First-principles data

Compound & Symmetry & System & Method & Remark & Result & observed \\
\hline
C4H6O2 & No. 14 & at 1.5 GPa & GW (G0W0@PBE) & - & computed band gap 8.36 eV & - \\
LaHfNbO6 & P-31c & - & r2SCAN meta-GGA & - & lowest zone-center optical phonon frequency (negative if imaginary) 66.43 1/cm; mean clamped-ion dielectric constant 4.311; n_avg (long-wavelength limit, mean over directions) 2.076; optical birefringence (extraordinary minus ordinary) -0.180 & - \\
MgSnP2 & I-42d & - & the study of doping limits (r²SCAN+rVV10, against HSE06's band edges) & - & n-type doping limit below the conduction band minimum 0.24 eV; E_F − E_V at the p-type doping limit 0.65 eV; larger of the doping-limit offsets E_C − E_lim(n) and E_lim(p) − E_V 0.65 eV & - \\
TiSi2-type RuAl2 & - & +2.4% uniaxial strain along [010] & DFT (PBEsol) & doubtful: the gap is so narrow that the bands may be crossed or inverted & computed minimum direct energy gap 1.202 eV & - \\
CdIn2SnAs4 & No. 121 & n-type conduction & r²SCAN + SOC & The undoped crystal's own electrons and holes change the coefficient by 10 μV/K or more up to 10¹⁸ per cm³ at 600 K and up to 10¹⁸ at 900 K, and the second set's often at heavier doping and lower temperature too. Those values hang on the gap, and on giving electrons and holes the same relaxation time. r2SCAN usually makes a gap too narrow. HSE06 gives these bands a gap of 0.30 eV & Seebeck coefficient at 900 K and a carrier concentration of 1e+18 cm⁻³ -72 uV/K; Seebeck coefficient at 900 K and a carrier concentration of 1e+19 cm⁻³ -90 uV/K & - \\
gallium(III) phosphide & - & - & PBEsol, with HSE06's band energies & - & momentum relaxation time τ_m for holes 78 fs; mobility of holes along the most favourable axis, computed using full matrix elements 290 cm²/Vs; magnitude of the Seebeck coefficient at a hole concentration of 10¹⁸ cm⁻³ in that model 430 uV/K; hole density-of-states effective mass (HSE06 bands) 0.86 m₀; electron mobility weighted by the density-of-states effective mass to the power 3/2 510 cm²/Vs; hole mobility weighted by the density-of-states effective mass to the power 3/2 230 cm²/Vs & - \\
SrPd2CuGa4 & No. 166 & - & r2SCAN meta-GGA & - & Bader volume averaged over Sr sites 20.5 Å3; Bader volume averaged over Pd sites 21.0 Å3; Bader volume averaged over Cu sites 12.5 Å3; Bader volume averaged over Ga sites 17.8 Å3 & - \\
(11-20)-oriented Ru5RhPt2 surface & No. 156 & 6.8 Å film & PET-OMAD-S (machine-learned potential) & - & surface formation energy 3.05 J/m^2 & - \\
Ba2Pt5P & No. 107 & - & r2SCAN meta-GGA & - & modulus of rigidity (G) 40.3 GPa; Young's modulus E 108 GPa; Poisson ratio (ν) 0.34; density 11.9 g cm⁻³; bulk modulus of elasticity 114 GPa; universal anisotropy index A^U 0.14 & - \\
RhSn2 & No. 140 & - & HSE06 hybrid DFT & without LO-TO splitting & ω_max(Γ) 236 1/cm & - \\
(010)-oriented CdSiN2 surface & No. 33 & 10.0 Å film & DFT-LDA & - & surface formation energy 2.12 J/m^2 & - \\
CaCu5-type lanthanum pentanickel & - & - & r2SCAN meta-GGA & - & bulk modulus B_0 147 GPa & bulk modulus = 127 GPa (hexagonal) \\
Ni2MnSi & No. 225 & - & r2SCAN meta-GGA & - & Bader volume averaged over Ni sites 11.6 Å3; Bader volume averaged over Mn sites 9.7 Å3; Bader volume averaged over Si sites 12.6 Å3 & - \\
yttrium tantalate & No. 119 & - & DFT-LDA & without LO-TO splitting & ω_max(Γ) 722 1/cm & YTaO4 (C2/c): highest zone-centre phonon = 825 cm⁻¹ (powder, Raman at room temperature) \\
CoPtCu & No. 44 & - & OFR2 & - & formation energy from the elements -0.03 eV/atom & - \\
Ba3Sr2Si2N6 & No. 15 & n-type conduction & r²SCAN + SOC & - & Seebeck coefficient at 900 K and a carrier concentration of 1e+18 cm⁻³ -559 uV/K; Seebeck coefficient at 900 K and a carrier concentration of 1e+19 cm⁻³ -362 uV/K; Seebeck coefficient at 900 K and a carrier concentration of 1e+20 cm⁻³ -177 uV/K; Seebeck coefficient at 900 K and a carrier concentration of 1e+21 cm⁻³ -66 uV/K & - \\
Zr3CuO & No. 63 & - & r2SCAN meta-GGA & - & bulk modulus B_0 150 GPa & - \\
PbAs2O6 & No. 193 & - & r2SCAN meta-GGA & - & valence-band separation E_v1 − E_v2 1.11 eV & - \\
NbO2I & Ama2 & - & G0W0 with spin-orbit coupling & - & computed band gap 2.15 eV & - \\
amorphous Ge45Sb17Se28Te10 & - & - & r²SCAN+rVV10 & a learned potential made the glass; this method failed its lab check; its conductivities tend to be low & Allen-Feldman thermal conductivity at 300 K 0.181 W/mK; thermal diffusivity D at T = 300 K 0.128 mm²/s & - \\
IrSbS & No. 29 & p-type conduction & HSE06 + SOC & - & maximum PF/τ at 300 K 26 ×10¹⁰ W/(m K² s); maximum PF/τ at 600 K 49 ×10¹⁰ W/(m K² s); maximum PF/τ at 900 K 61 ×10¹⁰ W/(m K² s) & - \\
Sc2CuGa2 & No. 12 & - & r2SCAN meta-GGA & - & DOS at the Fermi level 0.49 per eV per atom & - \\
AuO & No. 12 & - & r²SCAN+rVV10 & - & computed band gap 0.15 eV & - \\
MgPt4 & No. 87 & - & r2SCAN meta-GGA & - & bare conduction-electron plasma energy E_p 3.36 eV; unscreened plasma energy (minimum over polarisation directions) 3.28 eV; LSPR quality factor −ε′/ε″ (λ = 633 nm) 0.16; solar absorptivity of the opaque material 35 %; visible light transmission (VLT) through a 10 nm film 13 %; width of the photon-energy range with hyperbolic dispersion 0.00 eV & - \\
C14H10 & No. 4 & - & r²SCAN+rVV10 & - & modulus of rigidity (G) 3.9 GPa; Young's modulus E 10.5 GPa; Poisson ratio (ν) 0.34; density 1.31 g cm⁻³; bulk modulus of elasticity 10.7 GPa; universal anisotropy index A^U 4.1 & - \\
Ba2CuUO6 & No. 139 & - & r²SCAN+U & - & computed direct band gap 1.62 eV; computed electronic band gap E_g with SOC included 1.42 eV & - \\
P4/mbm V3B2(100)/P-4m2 Ga2AsP(100) [zincblende (110)] & - & - & r²SCAN+rVV10 & - & closest atomic contact across the interface 1.91 Å; dipole-induced potential shift at the interface -0.935 eV & - \\
HfO2 & Pca21 & Si on Hf's site next to Sr on Hf's site & HSE06 hybrid DFT & the host may rearrange around Si_Hf–Sr_Hf(0) & transition level ε(0/2-) measured from the VBM 1.63 eV; transition level ε(0/2-) measured down from the CBM 4.46 eV & - \\
Hg3Zn4Te7 & R3m & R3m order with 43% unlike pairs & DFT (PBEsol) & doubtful: the gap is so narrow that the bands may be crossed or inverted & computed band gap 0.06 eV & - \\
aluminum monoselenide & No. 12 & - & r²SCAN+rVV10 & - & computed direct band gap 2.50 eV & - \\
BaPdS & No. 194 & - & r2SCAN meta-GGA & - & volume 23.6 Å^3/atom & - \\
Zn3Ga12Al & No. 2 & - & r2SCAN meta-GGA & - & elastic constant C44 19.1 GPa; elastic constant C55 31.1 GPa; elastic constant C66 28.7 GPa; elastic constant C14 -4.2 GPa; elastic constant C15 9.7 GPa; elastic constant C16 14.7 GPa & - \\